First-principles data

Calculations on lithium zinc phosphide (space group F-43m) with r2SCANh yield a volume of 15.5 A^3/atom. Experiment gives it a volume of 16.08 Å³/atom (diffraction).
With DFT (r2SCAN), we obtain for Nb3Ir3Ga2As (space group I-4m2) a volume of 18.0 A^3/atom.
With DFT (r2SCAN), we obtain for TiNbGe (space group P3m1) a volume of 17.5 A^3/atom.
Calculations on BaPb2F6 (space group I4/mmm) with hybrid DFT (HSE06) yield a volume of 18.3 A^3/atom.